crystal  symmetry  system  theory  remark  result  measured
InSb  -  (210) surface plane  r2SCAN+rVV10  -  surface energy per unit area 0.66 J/m²  -
cubic HfMn4Ga  F-43m, No. 216  -  r²SCAN  -  shear elastic modulus 67.3 GPa; tensile modulus 159 GPa; Poisson ratio (ν) 0.18; density 9.01 g/cm^3; K 82.4 GPa; elastic anisotropy index Aᵁ 0.14  -
triclinic Cu4Mg2V6O21  P1, No. 1  -  r²SCAN  -  net magnetization 0.06 μB/atom  -
orthorhombic Ba2Sr3Au2O8  Fmm2, No. 42  -  SevenNet-l3i5+D3(BJ) (machine-learned potential)  -  bulk elastic modulus 85 GPa  -
monoclinic Sr3Pt2P4  C2/m, No. 12  -  r²SCAN  -  mean atoms-in-molecules (AIM) basin volume for Sr 18.0 Å3; mean atoms-in-molecules (AIM) basin volume for Pt 25.9 Å3; mean atoms-in-molecules (AIM) basin volume for P 22.0 Å3  -
rhombohedral TlTmSe2  R-3m, No. 166  -  r2SCAN with spin–orbit coupling  -  intrinsic conductivity normalised by the relaxation time τ at 900 K 0.0044 ×10¹⁸ per Ω m s  -
hexagonal Hf4C2SbS  P-6m2, No. 187  -  r²SCAN  -  ΔHf -1.16 eV/atom  -
monoclinic VSCl  C2/m, No. 12  (40-1) surface plane  r2SCAN+rVV10  -  surface energy per unit area 0.29 J/m²  -
cubic Cu3Si  Pm-3n, No. 223  -  r²SCAN  -  L* (CIELAB colour) 85; a* value -2; b* coordinate in CIELAB colour space 3; chroma C* 4  -
orthorhombic C7NBrF4  Pna21, No. 33  -  HSE  -  computed Eg (direct) 4.21 eV; computed Eg^SOC 4.20 eV  -
amorphous Al–Hf–Zr–Si–O (28.6 at.% Al, 3.8 at.% Hf, 3.8 at.% Zr, 1.9 at.% Si and 61.9 at.% O)  -  -  r2SCAN+rVV10  a learned potential made the glass  high-frequency dielectric constant 3.14; ε(0) 10.2  -
orthorhombic Ba4B2ON4  Cmce, No. 64  F incorporated on the O sublattice (F_O)  r2SCAN with HSE06 band edges  further charges may be stable  N_unpaired (q = +1) 0.00; N_unpaired (q = 0) 1  -
tetragonal ScGeSbO6  P42nm, No. 102  As incorporated on the Ge sublattice (As_Ge)  DD-RSH-CAM  -  (+/−) level relative to the valence band maximum 4.10 eV; (+/−) level's depth below the conduction band minimum 1.01 eV  -
monoclinic Fe2Ni5  C2/c, No. 15  (51-1) surface plane  r²SCAN  -  surface energy per unit area 2.28 J/m²  -
NaFePO4  Pnma  -  r2SCAN+U  -  volume per atom 11.6 Å^3/atom  volume = 11.12 Å³/atom (diffraction)
rhombohedral Li2AgBiBr6  R3, No. 146  +2% biaxial strain in the (0001) plane  GGA-PBEsol  -  static εr 15.0  -
anatase TiO2  I41/amd  +1.5% shear strain between [001] and [100]  GGA-PBEsol  doubtful: the differences between the cells may be largely numerical noise or rounding  frequency of the lowest Γ-point optical mode (negative values denote imaginary frequencies) 134.9 cm^-1  -
Sr3CuSb2O9  C2/m  -  r2SCAN+U  -  unsigned quadrupole coupling constant (QCC) of Sb 69.9 MHz; Sb NQR frequency ν_NQR (highest line) 19.7 MHz  -
monoclinic V3C2N  C2/m, No. 12  -  SOGGA11  -  volume per atom 9.1 Å^3/atom  -
rhombohedral Sn3Si4Ge7  R3m, No. 160  -  r²SCAN  -  ΔHf 0.08 eV/atom  -
orthorhombic BaSr2Al4  Immm, No. 71  -  r²SCAN  -  plasma energy ħω_p 2.46 eV; Fermi velocity vF (rms) 3.27 ×10⁵ m/s; ρλ 28.2 ×10⁻¹⁶ Ω m²; minimum plasma frequency 2.09 eV; max. plasma freq. 2.96 eV; ρ × λ (best axis) 19.1 ×10⁻¹⁶ Ω m²  -
orthorhombic Ag2SiO3  P212121, No. 19  -  derived from HSE06, and from the study of doping limits (r2SCAN, against HSE06's band edges)  -  energy difference between the n-type and p-type doping limits 2.12 eV  -
orthorhombic CaBi2Ta2O9  Cmc21, No. 36  -  r²SCAN  -  unsigned quadrupole coupling constant (QCC) of Bi 450 MHz; Bi NQR frequency ν_NQR (highest line) 73.6 MHz; Ta-site Vzz -12.5 ×10²¹ V/m²; EFG asymmetry parameter η at the Ta site 0.73; unsigned quadrupole coupling constant (QCC) of Ta 959 MHz; Ta NQR frequency ν_NQR (highest line) 194 MHz  -
tetragonal Y2Ge2O7  -  -  r²SCAN  -  volume per atom 13.1 Å^3/atom  volume = 13.02 Å³/atom (diffraction)
tetragonal Cu2WSe4  P-42m, No. 111  -  r2SCAN+rVV10 and r2SCAN  -  position of the strongest infrared absorption band 304 cm^-1; absolute infrared intensity of the most intense band 173 km/mol; IR intensity summed over all modes 218 km/mol; highest longitudinal-optic (LO) polar mode frequency 309 cm^-1  -
rhombohedral BeMg2Zn2Te5  R3m, No. 160  -  GGA-PBEsol  -  computed Eg 1.61 eV  -
monoclinic Sr2PtIrO6  C2/m, No. 12  193Ir Mössbauer spectrum  r²SCAN  -  isomer shift (IS) at the Ir site relative to Ir metal 0.40 mm/s  -
SmOs4B4  P42/n  -  r²SCAN  -  unscreened Drude plasma energy 2.01 eV; lowest bare plasma energy over all polarisations 1.95 eV; energy of the lowest plasmon mode 21.46 eV; solar absorptivity of the opaque material 52 %; VLT (10 nm film) 22 %; width of the hyperbolic frequency range 0.00 eV  -
trigonal Mg3Cu3S4Te2  P3m1, No. 156  -  r2SCAN+SOC  -  volume per atom 22.5 Å^3/atom  -
amorphous ZrSiO4  -  Ag at an interstitial site (Ag_i), mean over sites  HSE  this method missed its lab check; a learned potential made the glass  ε_vert(0→-1) − E_VBM 5.39 eV; unrelaxed charge transition level, energy below E_CBM, 0 → -1 in the 0 geometry 0.21 eV; ε_vert(-1→0) − E_VBM 3.01 eV; unrelaxed charge transition level, energy below E_CBM, -1 → 0 in the -1 geometry 2.60 eV  -
rhombohedral ordered Mg0.4Zn0.6O  R3m, No. 160  -  GGA-PBEsol  without LO-TO splitting  highest optical phonon frequency at Γ 612 cm^-1  -
KTaF6  R-3m  -  GGA-PBEsol  -  frequency of the lowest Γ-point optical mode (negative values denote imaginary frequencies) -27.01 cm^-1; average high-frequency dielectric constant 2.122; mean long-wavelength refractive index 1.457; optical birefringence (extraordinary minus ordinary) 0.014  -